First-principles data

crystal  symmetry  case  experimental value  functional  result
rock-salt HfN  -  [001] axis strained by +3%, remaining dimensions unchanged  -  SevenNet-l3i5 (machine-learned potential)  minimum optical phonon frequency ω<sub>min</sub> at the Γ point (imaginary modes negative) 344.0 cm-1
Pb<sub>3</sub>WO<sub>6</sub>  #146  -  -  DFT-HSE06  theoretical VBM–CBM gap 3.1 eV
HfTa2C3  I4/mmm  -  -  DFT-PBEsol  bulk modulus 315 GPa
RhTe<sub>2</sub>  #225  -  -  DFT-r2SCAN  planar-surface α<sub>s</sub> 43 %; −Re(ε)/Im(ε) at a wavelength of 633 nm 0.12; reflectivity at 633 nm 53 %; T<sub>vis</sub> (10 nm film) 25 %
CuAlCl4  P-42c  -  optical gap = 4.39 eV (powder, diffuse reflectance)  DFT-HSE06  theoretical minimum direct energy gap 4.63 eV
K<sub>2</sub>AuBi  #63  -  -  DFT-r2SCAN  crystallographic density D<sub>x</sub> 5.67 g/cm3; decomposition energy ΔE<sub>d</sub> (compound minus competing phases) -40 meV per atom; cohesive energy (E<sub>coh</sub>) 2.38 eV atom⁻¹
ZrPtS2Se2  Pm  sheet, 2 layers  -  PBE+D3(BJ)  cleaving energy 0.5 J/m²
Li<sub>3</sub>FeCr<sub>3</sub>O<sub>8</sub>  #12  -  -  r2SCAN+U  crystallographic density D<sub>x</sub> 4.24 g/cm3; decomposition energy ΔE<sub>d</sub> (compound minus competing phases) 60 meV per atom
zinc-blende AlAs  #216  -  density = 3.76 g/cm³ (zincblende, calculated from lattice parameter), a = 5.662 Å  DFT-PBEsol  crystallographic density D<sub>x</sub> 3.705 g/cm3; mean nearest-neighbour distance 2.457 Å; lattice parameter a 5.674 Å; average distance from the As site to its 4 nearest neighbors 2.457 Å
Li<sub>2</sub>PbCl<sub>6</sub>  #146  -  -  r2SCAN+rVV10  crystallographic density D<sub>x</sub> 3.54 g/cm3; decomposition energy ΔE<sub>d</sub> (compound minus competing phases) 46 meV per atom; cohesive energy (E<sub>coh</sub>) 3.01 eV atom⁻¹
Ca4Ga2As2S3  P63/mmc  -  -  DFT-r2SCAN  ΔH<sub>f</sub> -1.7 eV atom⁻¹
RbNi<sub>3</sub>AlO<sub>8</sub>  #160  -  -  r2SCAN+rVV10  net spin moment 0.0 μB per atom